Calculated properties

Compound & Space group & Case & Functional & Remark & V/N [A^3/atom] & observed \\
\hline
ordered Mg0.5Zn0.5O & P-3m1 & at 10 GPa & rigid-ion Morse (force field) & - & 9 & - \\
Ir3NiGe4 & Pm & - & r2SCAN meta-GGA & - & 15 & - \\
Y2ZnAl & Fm-3m & - & OFR2 & - & 23 & - \\
CdCN2 & P63/mmc & - & PET-OMat-S (machine-learned potential) & - & 14 & CdCN2 (R-3m): volume 13.10 Å³/atom (diffraction) \\
N3Cl & Cmc2_1 & - & HSE06+D3 & - & 18 & - \\
In & P6_3/mmc & relaxed from P63/mmc & PET-OMAD-S (machine-learned potential) & - & 26 & In (I4/mmm): volume 25.49 Å³/atom (diffraction) \\
BaMn2Bi2 & I4/mmm & - & r²SCAN+rVV10 & - & 29 & - \\
W4AlGe & I422 & - & SCAN+rVV10 & - & 15 & - \\
Sc4NiPt2Au & R-3m & - & PET-OMat-S (machine-learned potential) & - & 18 & - \\
Ti4PdPtNi2Si4 & Pm & - & DFT (PBEsol) & - & 15 & - \\
Fe & Fm-3m & - & TPSS & doubtful & 10 & volume 11.58 Å³/atom (diffraction) \\
Mg3Be7H20 & P2_1 & - & r²SCANh & - & 9 & - \\
Ca2MgIr2In3 & Cm & - & r2SCAN meta-GGA & - & 22 & - \\
ZnCu & Fd-3m & - & HSE06 hybrid DFT & - & 13 & ZnCu (Pm-3m): volume 12.77 Å³/atom (diffraction) \\
K2NdErSe4 & P2/m & - & r²SCAN+rVV10 & - & 29 & - \\
LiSrP & P-6m2 & (11-20)-plane biaxial strain: -2.4% & HSE06 hybrid DFT & - & 21 & - \\
Sn2Pt2S3Se5 & Pm & - & optPBE-vdW & - & 25 & - \\
Al3Sc2In2N7 & I4/mmm & (001)-plane biaxial strain: +0.75% & DFT (PBEsol) & - & 11 & - \\
Fe4Pd3Pt & Pmma & - & r2SCAN meta-GGA & - & 14 & - \\
LuYPd4Ag4 & Amm2 & - & r2SCAN meta-GGA & - & 18 & - \\
Ti2FeCo & P4/mmm & - & r2SCAN meta-GGA & - & 13 & - \\
CaPd2Ge & Pnma & - & r2SCAN meta-GGA & - & 18 & - \\
C10H10O4S2 & P-1 & - & SevenNet-l3i5+D3(BJ) (machine-learned potential) & doubtful: it relaxed to a cell whose proportions differ from the given one's by over 8% & 10 & volume 10.29 Å³/atom (296 K, diffraction) \\
CsPuIrO6 & C2/m & - & r2SCAN meta-GGA & - & 16 & - \\